First-principles data

1. GaAl6As7 [R3], neutral Al vacancy (site 1 of 2), 56-atom cell: sX-LDA calculated largest energy gap near the Fermi level 0.876 eV, net μ_spin per cell 3 Bohr magnetons, maximum spin magnetic moment on a single atom 0.324 Bohr magnetons
2. Cs2Ag2ZrS3Se [P1], neutral O interstitial, 36-atom cell: PBEsol calculated largest energy gap near the Fermi level 2.070 eV, calculated E_gap (HOMO-LUMO) 2.070 eV
3. Sr2PtH4 (strontium platinum hydride) [No. 139], Rh(Pt) center, 1/5 substitution: HSE12s (remark: doubtful) calculated largest energy gap near the Fermi level 0.584 eV
4. ordered MoS1.5Te0.5 [No. 12]: r²SCAN50 calculated largest energy gap near the Fermi level 3.111 eV, calculated E_gap (HOMO-LUMO) 3.111 eV
5. Sc2Ga2GeO8 [No. 12], v(O)^0 center (next to 3 Ga and 1 Sc), 26-atom supercell: r²SCAN+rVV10 calculated largest energy gap near the Fermi level 2.522 eV, calculated E_gap (HOMO-LUMO) 2.522 eV
6. CaZnPH [No. 166]: HSE12s calculated largest energy gap near the Fermi level 1.551 eV, calculated E_gap (HOMO-LUMO) 1.551 eV
7. MgPbSSe [No. 187], S(Se)^0 center, 32-atom supercell: HSE06 calculated largest energy gap near the Fermi level 1.232 eV, calculated E_gap (HOMO-LUMO) 1.232 eV
8. trirutile-type NiTa2O6: HSE06 calculated largest energy gap near the Fermi level 4.349 eV, calculated E_gap (HOMO-LUMO) 4.349 eV, maximum spin magnetic moment on a single atom 1.755 Bohr magnetons [observed: ordered moment = 1.6 μB (for Ni, 1.5 K, neutron powder diffraction)]
9. Pb3CdSnTe5 (lead cadmium tin telluride) [No. 8], Bi(Pb) center (site 2 of 3), 1/9 substitution: TASK calculated largest energy gap near the Fermi level 0.470 eV, calculated E_gap (HOMO-LUMO) 0.000 eV
10. ordered GaP0.375As0.625 [No. 8], N(P) center (site 3 of 3), 1/6 substitution: HSE06 calculated largest energy gap near the Fermi level 0.662 eV, calculated E_gap (HOMO-LUMO) 0.662 eV
11. BaMg2S3 (barium magnesium sulfide) [No. 71]: evGW0@r²SCAN calculated largest energy gap near the Fermi level 3.517 eV, calculated E_gap (HOMO-LUMO) 3.517 eV
12. BaRuSbO6 [P312], neutral Ru interstitial, 27-atom cell: r2SCAN calculated largest energy gap near the Fermi level 0.216 eV, calculated E_gap (HOMO-LUMO) 0.184 eV
13. ordered Ga0.6Al0.4As0.6Sb0.4 [No. 8], Te(As) center (next to 1 Al and 3 Ga), 1/9 substitution: LDA calculated largest energy gap near the Fermi level 0.521 eV, calculated E_gap (HOMO-LUMO) 0.000 eV
14. AgGaSe2 (silver gallium selenide) [No. 115]: r2SCAN calculated largest energy gap near the Fermi level 0.327 eV, calculated E_gap (HOMO-LUMO) 0.327 eV [observed: AgGaSe2 (chalcopyrite, I-42d): band gap = 1.83 eV (300 K)]
15. LiNbO3-type ZnGeO3 [No. 161], Au(Zn) center, 1/8 substitution: PBEsol (remark: doubtful) calculated largest energy gap near the Fermi level 0.666 eV
16. NaRhSe2 (sodium rhodium selenide) [No. 166]: LDA calculated largest energy gap near the Fermi level 0.457 eV, calculated E_gap (HOMO-LUMO) 0.457 eV
17. orthorhombic perovskite BaPbO3, N(O) center (5-fold site), 1/18 substitution: HISS calculated largest energy gap near the Fermi level 0.624 eV, calculated E_gap (HOMO-LUMO) 0.624 eV, net μ_spin per cell 1 Bohr magnetons, maximum spin magnetic moment on a single atom 0.825 Bohr magnetons
18. ordered Sn0.375Ge0.625Se0.125Te0.875 [No. 1], S(Te) center (site 2 of 7), 1/14 substitution: HSE12 calculated largest energy gap near the Fermi level 0.668 eV, calculated E_gap (HOMO-LUMO) 0.668 eV
19. Mg3N2 (magnesium nitride) [No. 194], O(N) center (6-fold site), 1/28 substitution: r²SCAN+rVV10 calculated largest energy gap near the Fermi level 1.701 eV, calculated E_gap (HOMO-LUMO) 0.000 eV [observed: undoped Mg3N2 (Ia-3): band gap = 2.8 eV]
20. ordered Cd0.5Zn0.5S [No. 25]: PBEsol calculated largest energy gap near the Fermi level 1.320 eV, calculated E_gap (HOMO-LUMO) 1.320 eV
21. wurtzite BP [P63mc], Zn substituting for B, 1 in 36: PBEsol calculated largest energy gap near the Fermi level 0.605 eV, calculated E_gap (HOMO-LUMO) 0.000 eV [observed: undoped BP (zinc blende, F-43m): band gap = 2.0 eV]
22. As2Se3 [No. 12], Ti(As) center (3-fold site), 1/12 substitution: DD-RSH-CAM (remark: doubtful) calculated largest energy gap near the Fermi level 1.117 eV, calculated E_gap (HOMO-LUMO) 1.117 eV [observed: undoped As2Se3 (amorphous): optical gap = 1.8 eV (bulk glass)]
23. ordered Ga0.375Al0.625Sb [No. 160]: HSE06 calculated largest energy gap near the Fermi level 1.252 eV, calculated E_gap (HOMO-LUMO) 1.252 eV
24. BeSe (beryllium selenide) [No. 164]: rMS-RPBEl calculated largest energy gap near the Fermi level 3.250 eV, calculated E_gap (HOMO-LUMO) 3.250 eV [observed: BeSe (F-43m): band gap = 4.0 eV]
25. Pb3Zr2TiO9 (lead zirconium titanium oxide) [No. 8], Sn(Zr) center, 1/6 substitution: vdW-DF3-opt2 calculated largest energy gap near the Fermi level 2.673 eV, calculated E_gap (HOMO-LUMO) 2.673 eV
26. gamma-Si3N4 [No. 227]: DD-RSH-CAM calculated largest energy gap near the Fermi level 5.544 eV, calculated E_gap (HOMO-LUMO) 5.544 eV [observed: band gap = 5.05 eV]
27. Mg2SnSiN4 [I-42m], P substituting for N, 5% P: DSH calculated largest energy gap near the Fermi level 2.641 eV, calculated E_gap (HOMO-LUMO) 2.641 eV
28. LaYO3 (lanthanum yttrium oxide) [No. 74], Lu(La) center, 1/6 substitution: DSH calculated largest energy gap near the Fermi level 5.838 eV, calculated E_gap (HOMO-LUMO) 5.838 eV
29. Mg2AgGaSe4 (magnesium silver gallium selenide) [No. 121], Pt(Ag) center, 1/8 substitution: optB88-vdW (remark: doubtful) calculated largest energy gap near the Fermi level 0.334 eV
30. BiInSb6Te12 [No. 1], v(Sb)^0 center (site 1 of 6), 40-atom supercell: r²SCAN+D4 calculated largest energy gap near the Fermi level 0.233 eV, calculated E_gap (HOMO-LUMO) 0.000 eV
31. SrCdSbBr [No. 166], Se(Sb) center, 1/8 substitution: HSE06+D3(BJ) (remark: doubtful) calculated largest energy gap near the Fermi level 0.638 eV, net μ_spin per cell 0.000 Bohr magnetons, maximum spin magnetic moment on a single atom 0.000 Bohr magnetons
32. NpO2 (neptunium oxide) [No. 225], Ta(Np) center, 1/8 substitution: HSE06 calculated largest energy gap near the Fermi level 2.046 eV, calculated E_gap (HOMO-LUMO) 0.236 eV, net μ_spin per cell 22 Bohr magnetons, maximum spin magnetic moment on a single atom 3.201 Bohr magnetons [observed: NpO2 (Fm-3m): band gap = 2.85 eV (film, 295 K, optical absorption)]